First-principles data

Na2TlInO4 (P2/m) | r2SCAN meta-GGA | theoretical direct gap Eg^dir: 1.59 eV | theoretical band gap including spin-orbit coupling: 1.54 eV
Cu4FeGe2S7 (C2) | r2SCAN meta-GGA | theoretical direct gap Eg^dir: 0.91 eV
C18H13Br (P-1) | HSE06 hybrid DFT | theoretical direct gap Eg^dir: 4.13 eV | theoretical band gap including spin-orbit coupling: 4.12 eV
RbNpF6 (R-3) | HSE06 hybrid DFT | theoretical direct gap Eg^dir: 3.54 eV
Sc2Ti2O7 (C2/m) | HSE06 hybrid DFT | theoretical direct gap Eg^dir: 5.58 eV
Rb2TlPbF6 (C2) | HSE06 hybrid DFT | theoretical direct gap Eg^dir: 1.17 eV
α-potassium hydrogen difluoride (I4/mcm) | HSE06 hybrid DFT | theoretical direct gap Eg^dir: 9.40 eV | theoretical band gap including spin-orbit coupling: 9.40 eV
SrPbCdO2Cl2 (Cm) | HSE06 hybrid DFT | theoretical direct gap Eg^dir: 3.99 eV | theoretical band gap including spin-orbit coupling: 3.78 eV | theoretical smallest direct gap including spin–orbit coupling (SOC): 3.82 eV
ordered Mg0.75Zn0.25O (Cmmm) | GW (G0W0@r²SCAN) | theoretical direct gap Eg^dir: 6.46 eV | QP weight at the VBM: 0.80 | Z_CBM: 0.85 | theoretical band gap including spin-orbit coupling: 6.41 eV | theoretical smallest direct gap including spin–orbit coupling (SOC): 6.46 eV
Cs2OsCl4F2 (I4/mmm) | r²SCAN+rVV10 | theoretical direct gap Eg^dir: 0.86 eV | theoretical band gap including spin-orbit coupling: 0.57 eV
C20H13BrO5 (P-1) | HSE06 hybrid DFT | theoretical direct gap Eg^dir: 2.28 eV | theoretical band gap including spin-orbit coupling: 2.21 eV
Sr4Mn3O10 (Cmce) | r²SCAN+U | theoretical direct gap Eg^dir: 2.60 eV
CsTlO (C2/m) | HSE06 hybrid DFT | theoretical direct gap Eg^dir: 2.63 eV | theoretical band gap including spin-orbit coupling: 2.19 eV | theoretical smallest direct gap including spin–orbit coupling (SOC): 2.62 eV
Cs6SbTe5O11F7 (P1) | HSE06 hybrid DFT | theoretical direct gap Eg^dir: 4.95 eV | theoretical band gap including spin-orbit coupling: 4.91 eV
PbErCuSe3 (Pnma) | HSE06 hybrid DFT (remark: 4f levels left out) | theoretical direct gap Eg^dir: 2.15 eV
Sr6Ta2O11 (P1) | HSE06 hybrid DFT | theoretical direct gap Eg^dir: 5.30 eV | theoretical band gap including spin-orbit coupling: 5.23 eV | theoretical smallest direct gap including spin–orbit coupling (SOC): 5.30 eV
RbHgZnF6 (C2/m) | HSE06 hybrid DFT | theoretical direct gap Eg^dir: 0.44 eV
silicon dioxide (Pm-3m) | r2SCAN meta-GGA | theoretical direct gap Eg^dir: 6.37 eV [measured: SiO2 (P42/mnm): optical gap = 8.75 eV (single crystal, 290 K, optical absorption threshold)]
Li2Ti3Pd2AuTlAl2 (Imm2) | B3LYP | theoretical direct gap Eg^dir: 1.33 eV | theoretical band gap including spin-orbit coupling: 1.29 eV | ρ: 7.53 g cm⁻³ | signed distance to the hull of all other phases (positive above): 55 meV atom⁻¹
Nd2(HPO3)3·H2O (P21/c) | HSE06 hybrid DFT (remark: 4f levels left out) | theoretical direct gap Eg^dir: 7.50 eV
SrMn2As2 (I4/mmm) | HSE06 hybrid DFT | theoretical direct gap Eg^dir: 1.38 eV
CdSbO2I (P21/m) | HSE06 hybrid DFT | theoretical direct gap Eg^dir: 2.77 eV | theoretical band gap including spin-orbit coupling: 2.24 eV | theoretical smallest direct gap including spin–orbit coupling (SOC): 2.67 eV
Cs4TlBr5 (I4) | HSE06 hybrid DFT | theoretical direct gap Eg^dir: 4.77 eV | theoretical band gap including spin-orbit coupling: 4.37 eV | theoretical smallest direct gap including spin–orbit coupling (SOC): 4.37 eV
MoF3 (Pm-3m) | GW (G0W0@r²SCAN) | theoretical direct gap Eg^dir: 5.19 eV | theoretical band gap including spin-orbit coupling: 5.05 eV | QP weight at the VBM: 0.74 | Z_CBM: 0.76